First-principles data

the beryllium gallium telluride BeGa2Te4 (#82) (-1% biaxial strain in the (001) plane) was studied in hybrid DFT (HSE06), where its unit-cell parameter a equals 5.781 Å, its c equals 11.87 Å, its density ρ equals 5.517 g/cm^3, its mean NN distance equals 2.507 Å, its distance from gallium to the closest atom in its first coordination shell equals 2.632 Å and its maximum distance from Ga to its first-shell neighbors equals 2.635 Å.
Substitutional Zn on the Ga site complexed with a Ga vacancy defect in 3C-gallium(III) phosphide was studied in DFT (r2SCAN) (remark: the host may rearrange around Zn_Ga–v_Ga(-2); Zn_Ga–v_Ga can rearrange into a lower defect), where its (2−/3−) thermodynamic transition level above the valence band edge equals 0.83 eV.
the gallium aluminum sulfide GaAlS3 (#164) was studied in r²SCAN+rVV10, where its interlayer slip barrier per unit area equals 1.30 meV/Å^2 and its sliding energy barrier (higher value if there are two interlayer gaps) equals 1.35 meV/Å^2.
Within DFT (r2SCAN), Ca2CuAu (Amm2) is found to have a mean net atomic charge of Ca from Bader analysis of 1.35 e, a mean net atomic charge of Cu from Bader analysis of -1.04 e and a mean net atomic charge of Au from Bader analysis of -1.67 e.
Within DFT (r2SCAN), the tungsten ruthenium silicide WRu5Si4 (#123) is found to have an interband imaginary permittivity ε″ at 0.5 eV of 23, an interband imaginary permittivity ε″ at 0.75 eV of 14, an interband imaginary permittivity ε″ at 1 eV of 22, an interband imaginary permittivity ε″ at 1.25 eV of 12, an interband imaginary permittivity ε″ at 1.5 eV of 11 and an interband imaginary permittivity ε″ at 2 eV of 17.
Y4Cu2AuZn intermetallic (#166) was studied in DFT (r2SCAN), where its Drude plasma frequency equals 4.22 eV, its rms Fermi velocity ⟨v_F²⟩^(1/2) equals 5.16 ×10⁵ m/s, its ρ_0λ product equals 14.7 ×10⁻¹⁶ Ω m², its smallest intraband plasma frequency equals 4.05 eV, its ħω_p (max) equals 4.31 eV and its product of bulk resistivity and mean free path (ρ_0λ) along the optimal axis equals 14.4 ×10⁻¹⁶ Ω m².
Within DFT (r2SCAN), Y2Pt3CuAl2 (P3m1) is found to have an electrical resistivity at 300 K of 24 μΩ-cm.
Within HISS, C4H6Cl10Ge4 (#2) (+0.5% uniaxial strain along [010]) is found to have a theoretical bandgap of 6.0 eV.
Within r²SCAN with hybrid band edges, the a-Al0.6B0.4O0.6N0.6/GaN heterojunction (remark: a learned potential made the glass) is found to have a valence band step from the insulator to the semiconductor of -0.105 eV.
Within r²SCAN+rVV10, Sr2Ta2O7(010) deposited on InGaO3(11-20) is found to have a separation work of 1.03 J/m^2, a shortest nearest-neighbor distance across the interface of 2.18 Å and an interface dipole of -0.28 eV.
N on O's site in ErPO4 (I41/amd) was studied in r²SCAN with HSE06 band edges, where its zero-phonon line for electron capture in charge state 0 equals 5.20 eV, its lattice reorganization energy λ (e⁻ capture, initial q = 0) equals 1.20 eV, its mean phonon energy of the q → q − 1 electron-capture transition with q = 0 equals 79 meV, its lower bound on the HR factor for electron capture at charge 0 equals 15.1 and its PL peak position for radiative electron capture by the 0 charge state equals 4.00 eV.
Within rVV10, 1T-titanium(IV) sulfide (+1.2% shear strain between [1-100] and [11-20]) is found to have a lowest Γ-point phonon frequency excluding acoustic modes (imaginary reported as negative) of 104.8 cm^-1.
Within DFT (r2SCAN), Sc2Pd3Zn2 (C2/m) is found to have a mean net atomic charge of Sc from Bader analysis of 1.63 e, a mean net atomic charge of Pd from Bader analysis of -1.09 e and a mean net atomic charge of Zn from Bader analysis of 0.00 e.
BaAgAuSb2 (P4/nmm) was studied in r²SCAN+rVV10, where its V_zz at the Ba nucleus equals 3.33 ×10²¹ V/m², its asymmetry parameter η of the Ba EFG tensor equals 0.00, its magnitude of the Ba quadrupole coupling constant equals 19.0 MHz, its highest-frequency Ba NQR line equals 9.50 MHz, its V_zz at the Ag nucleus equals -1.39 ×10²¹ V/m² and its asymmetry parameter η of the Ag EFG tensor equals 0.01.
Ag6SiF12 (#148) was studied in DFT (r2SCAN), where its magnetization M equals 0.1 μB/atom.
Sr3Mg2Bi4 intermetallic (#12) was studied in r²SCAN+rVV10, where its Drude plasma frequency equals 2.35 eV, its rms Fermi velocity ⟨v_F²⟩^(1/2) equals 3.37 ×10⁵ m/s, its ρ_0λ product equals 33.1 ×10⁻¹⁶ Ω m², its smallest intraband plasma frequency equals 0.95 eV, its ħω_p (max) equals 2.89 eV and its product of bulk resistivity and mean free path (ρ_0λ) along the optimal axis equals 21.6 ×10⁻¹⁶ Ω m².
Within r²SCAN+SOC, Mn2Ni4Zn2C (I4/mmm) is found to have a m_orb(Ni) for M ∥ a of 0.023 Bohr magnetons and a m_orb(C) for M ∥ a of 0.001 Bohr magnetons.
the hafnium germanide HfGe (#225) was studied in DFT (r2SCAN) (remark: doubtful: two programs disagree under PBEsol), where its electron-phonon coupling strength λ equals 0.218.
Heusler Co2FeSn (#225) was studied in r²SCAN+SOC, where its m_orb(Co) for M ∥ a equals 0.048 Bohr magnetons and its m_orb(Fe) for M ∥ a equals 0.046 Bohr magnetons.
Ti15CrGa8 intermetallic (#187) (double counting: fixed, bands: pbesol, kelvin: 600) was studied in PBEsol+DMFT at 600 K with a fixed double counting, where its relative DMFT spectral weight of the magnetic ions at the poorer gap edge (taken as 0 for no gap or a gap set by a wide band) equals 0.00 %.
Within r²SCAN+rVV10 shifted to the HSE06 gap, K3SbSe3 (#198) is found to have a direct-transition absorption onset at α = 10 × 10⁴ cm⁻¹ of 3.16 eV, a direct-transition absorption coefficient α(589 nm) of 0.00 per μm and a η_max of an ideal 0.5 μm thick solar cell (direct transitions only) of 3.1 %.
C6H4Br2 (#14) was studied in r²SCAN+rVV10, where its electron density-of-states effective mass equals 3.7 m₀, its effective density of states at the conduction band edge at room temperature equals 1.8e+20 cm⁻³, its energy of the next conduction band above the lowest one equals 0.00 eV, its m_h* equals 3.8 m₀, its hole DOS effective mass equals 11 m₀ and its effective density of states for holes at room temperature equals 9.5e+20 cm⁻³.
Within hybrid DFT (HSE06), the lithium beryllium phosphide LiBe4P3 (#63) is found to have a formation energy from the elements of -0.5 eV/atom.
sulvanite-type Cu3TaSe4 (P-43m) was studied in hybrid DFT (HSE06), where its theoretical smallest valence-to-conduction band separation at the same k-point equals 3.03 eV and its theoretical SOC-corrected band gap equals 2.42 eV. In experiments on it, the band gap is 2.36 eV (powder, optical measurement).
Within DFT (r2SCAN), CuMnCr4S8 (F-43m) is found to have a real part of the dielectric constant at a wavelength of 633 nm of 11 and an imaginary part of the dielectric constant at a wavelength of 633 nm of 6.0.
Within r²SCAN+rVV10 with HSE06 band edges, substitutional F on the Cl site in orthorhombic CsAgCl2 (site 4c at 0 0.72 0.25, in the growth that favours it most) is found to have a formation energy with the Fermi level at midgap of 0.15 eV.
Within DFT (r2SCAN), Mg3Pd3Ga2 intermetallic (#63) is found to have a ħω_p (intraband, unscreened) of 5.40 eV, a smallest eigenvalue of the unscreened plasma frequency tensor of 4.45 eV, a lowest plasmon energy ħω_pl of 13.45 eV, a Q_LSP (−ε′/ε″) at 633 nm of 1.5, a solar absorptance of an opaque sample of 25 % and a daylight transmittance of a 10 nm film of 39 %.
Within DFT (r2SCAN), the barium gold sulfide Ba8Au2S (#12) is found to have an atomic volume of 51 A^3/atom.
Antisite Sn on the Ag sublattice in Ag2SnTe2Se (#36) (in the growth that favours it most) was studied in r²SCAN+rVV10 with HSE06 band edges (remark: further charges may be stable), where its formation energy with the Fermi level at midgap equals 0.84 eV.
Cd2ScSbO6 (#146) was studied in DFT (r2SCAN), where its phonon thermal conductivity κ_ph in the direction where it is highest, from the Boltzmann equation with r2SCAN at room temperature equals 4.54 W/mK.
Electrons in As2Te2S (R-3m) was studied in r²SCAN+SOC (remark: The undoped crystal's own electrons and holes change the coefficient by 10 μV/K or more up to 10¹⁸ per cm³ at 600 K and up to 10¹⁹ at 900 K, and the second set's often at heavier doping and lower temperature too. Those values hang on the gap, and on giving electrons and holes the same relaxation time. r2SCAN usually makes a gap too narrow. HSE06 gives these bands a gap of 0.81 eV), where its Seebeck coefficient at 900 K and a carrier concentration of 1e+18 cm⁻³ equals -161 μV/K, its Seebeck coefficient at 900 K and a carrier concentration of 1e+19 cm⁻³ equals -352 μV/K, its Seebeck coefficient at 900 K and a carrier concentration of 1e+20 cm⁻³ equals -232 μV/K and its Seebeck coefficient at 900 K and a carrier concentration of 1e+21 cm⁻³ equals -129 μV/K.
Within DFT (r2SCAN), CuRu5Pt2Zn2 (C2) is found to have an average distance from Cu to its 12 nearest neighbors of 2.691 Å and an average distance from Ru to its 12 nearest neighbors of 2.689 Å.